Formula  Space group  System  lab value  Functional  Volume [Å³ per atom]
zinc-blende ZnS  F-43m, No. 216  -  volume 19.78 Å³/atom (diffraction)  HSE06+D3  19
Cu2GeTe3  Cm  Imm2 order  -  DFT (PBEsol)  26
CrNi2Pd  P4/mmm  -  -  vdW-DF-cx  12
CsCl-type MgO  -  -  MgO (Fm-3m): volume 9.44 Å³/atom (diffraction)  rigid-ion Morse (force field)  9
Ti2Fe3Sn  P63/mmc  -  -  r2SCAN meta-GGA  15
HfAuAg2  I4/mmm, No. 139  -  -  HSE06 hybrid DFT  18
Sr3Fe2RuO9  P-3m1  -  -  r²SCAN+U  12
Cu3GaTe4  I-42m, No. 121  -  -  r2SCAN meta-GGA  26
UNi4Al  F-43m, No. 216  +2% equibiaxial strain in (001)  -  LDA+SOC  13
In2CoNiSb2  R3m, No. 160  -  -  PET-OMat-S (machine-learned potential)  20
SrRhAs  I41md, No. 109  -  -  r2SCAN meta-GGA  23
CoGaSn  F-43m, No. 216  -  -  r2SCAN meta-GGA  17